Benchmark for YPtSb (F-43m)

Lattice constant a
- calculated, DFT-PBEsol: 6.529 Å
- calculated, vdW-DF-cx: 6.545 Å
- calculated, PBE+D3: 6.539 Å
- calculated, revPBE+D3: 6.505 Å
- calculated, LAK: 6.666 Å
- calculated, DFT (LDA): 6.48 Å
- calculated, RPBE: 6.669 Å
- calculated, DFT-PBE: 6.618 Å
- calculated, vdW-DF2: 6.816 Å
- calculated, revPBE: 6.655 Å
- calculated, PBE0: 6.563 Å
- calculated, DFT-HSE06: 6.558 Å
- calculated, DFT-r2SCAN: 6.585 Å
- calculated, BLYP: 6.739 Å
- expt.: 6.538 Å (polycrystal, powder X-ray diffraction at room temperature)
- expt.: 6.532 Å (powder)
- expt.: 6.516 Å (diffraction)

Volume
- calculated, PET-OMat-S (machine-learned potential): 24.12 Å³/atom
- calculated, DFT-r2SCAN: 23.79 Å³/atom
- calculated, revPBE+D3: 22.93 Å³/atom
- calculated, DFT-HSE06: 23.57 Å³/atom
- calculated, DFT-PBEsol: 23.19 Å³/atom
- calculated, DFT-PBE: 24.16 Å³/atom
- calculated, PBE0: 23.56 Å³/atom
- calculated, rSCAN: 23.79 Å³/atom
- calculated, DFT (LDA): 22.63 Å³/atom
- calculated, r2SCAN+D4: 23.58 Å³/atom
- calculated, HSEsol: 22.99 Å³/atom
- calculated, rev-vdW-DF2: 23.76 Å³/atom
- calculated, PW91: 24.08 Å³/atom
- calculated, PET-MAD-S 1.6 (machine-learned potential): 23.73 Å³/atom
- expt.: 23.05 Å³/atom (diffraction)

Band gap
- calculated, DFT-HSE06: 0.80 eV
- calculated, WC: 0.32 eV
- calculated, HLE17, on the r2SCAN structure: 0.08 eV
- calculated, DFT-PBE: 0.09 eV
- calculated, PBE+D3: 0.36 eV
- calculated, r2SCAN+rVV10, corrected for spin-orbit coupling: 0.34 eV
- calculated, HSE06@PBE: 0.75 eV
- calculated, DFT (LDA): 0.43 eV
- calculated, B3LYP: 0.69 eV
- calculated, PBE0: 1.47 eV
- calculated, DFT-r2SCAN: 0.46 eV
- calculated, HSE06 with spin-orbit coupling, on the r2SCAN structure: 0.57 eV
- calculated, mBJ, on the r2SCAN structure: 0.45 eV
- calculated, LC-ωPBE, on the r2SCAN structure: 4.47 eV
- expt.: 0.16 eV (high-temperature resistivity)